Simulation summary

compound	symmetry	case	method	remark	result	expt.
I6InY	#5	freestanding sheet, 2 layers	DFT-r2SCAN	-	calculated min. direct gap 2.191 eV	-
Cd2Hg2Te7Zn3	#160	-	DFT-HSE06	-	calculated min. direct gap 1.006 eV	-
CIn2S	#122	-	DD-r2SCANH	-	calculated min. direct gap 1.589 eV	-
Al3C3Y	#194	-	GW (G0W0 from HSE06)	-	calculated min. direct gap 1.842 eV	-
ordered Hg0.4Zn0.6S0.2Se0.8	#160	+1.2% biaxial strain in the (11-20) plane	GW (G0W0 from r2SCAN)	-	calculated min. direct gap 0.599 eV	-
ordered In0.5Ga0.5As	#26	-	MGGAC	-	calculated min. direct gap 1.289 eV	In0.5Ga0.5As (alloy, F-43m): band gap = 0.81 eV
C5H8F4N2O	#15	at 0.5 GPa	HSE06+D3(BJ)	-	calculated min. direct gap 6.416 eV	-
ordered CdS0.2Se0.2Te0.6	#8	-	PBE0	-	calculated min. direct gap 1.818 eV	-
ZrGe2O6	P-31m	-	DFT-HSE06	-	calculated min. direct gap 5.525 eV	-
ordered Ge0.8Sn0.2S0.2Se0.8	#160	+2.25% uniaxial strain along [1-100]	DFT-HSE06	-	calculated min. direct gap 0.611 eV; strain energy 2.099 meV per atom; uniaxial stress (tension positive) 1.147 GPa	-
As2O2S	#15	-	DFT-r2SCAN	doubtful: it relaxed to a cell whose proportions differ from the given one's by over 8%	calculated min. direct gap 2.417 eV	-
Al2As4B4PSb	#8	-	DFT-HSE06	-	calculated min. direct gap 0.960 eV; reciprocal of the direction-averaged inverse hole effective mass 0.252 m_0	-
C2ClFLa2N4	#6	-	DFT-HSE06	-	calculated min. direct gap 4.875 eV	-
potassium cyanide	#160	-	HSE12	-	calculated min. direct gap 7.738 eV	-
Ca2IrNbO6	#225	-	DD-r2SCANH	-	calculated min. direct gap 3.149 eV	-
stannite copper zinc germanium sulfide	#121	+4.5% shear strain between [001] and [100]	DFT-HSE06	-	calculated min. direct gap 1.650 eV; 50th-percentile optical transition energy 6.354 eV	unstrained Cu2ZnGeS4 (stannite, I-42m): band gap = 2.25 eV (300 K, direct)
Zr2N2O	C2/m	(110) surface, 11.7 Å film	DFT-HSE06	-	calculated min. direct gap 2.791 eV	-
Cu2ZnSnS4	I-4	-	MS2	-	calculated min. direct gap 0.420 eV	-
ordered In0.2Ga0.2Al0.6Sb	#8	(010) face, 4.4 Å film	DFT-HSE06	-	calculated min. direct gap 1.934 eV	-
Ga2InPAs2	P3m1	-	DFT-HSE06	-	calculated min. direct gap 0.970 eV	-
BeTe2Zn	#156	-2.25% biaxial strain in the (0001) plane, other dimensions held	DFT-HSE06	-	calculated min. direct gap 2.862 eV	-
ordered In0.25Al0.75P0.75As0.25	#156	on the lattice of InAl3P3Sb	DFT-HSE06	-	calculated min. direct gap 2.179 eV	-
ordered MgSe0.5Te0.5	#166	-	DFT-HSE06	-	calculated min. direct gap 2.116 eV	-
K2PbHfTe4	P2/m	at 1.5 GPa	DFT-HSE06	-	calculated min. direct gap 0.906 eV	-
ordered Mg0.75Zn0.25O	#221	at 5 GPa	DFT-HSE06	-	calculated min. direct gap 5.541 eV	-
Ca4N2Se	#63	at 5 GPa	DFT-r2SCAN	-	calculated min. direct gap 1.448 eV	-
Hf2PtSe10Sn2	#8	-	HISS+SOC	-	calculated min. direct gap 1.765 eV	-
C3H5N9	P-1	at 4.5 GPa	PBE0	-	calculated min. direct gap 5.101 eV	-
AgC2Rb	#131	-	HSE12s	-	calculated min. direct gap 3.809 eV; 50th-percentile optical transition energy 7.655 eV	-
lead hafnate	#46	-	DFT-r2SCAN	-	calculated min. direct gap 2.574 eV	PbHfO3 (perovskite, Pbam): band gap = 3.4 eV (optical measurement)
Cd5Mg2Te7	#160	+2.25% biaxial strain in the (0001) plane	DFT-PBEsol	-	calculated min. direct gap 0.789 eV	-
Se4TeZr	#12	-	r2SCAN+rVV10	-	calculated min. direct gap 0.715 eV	-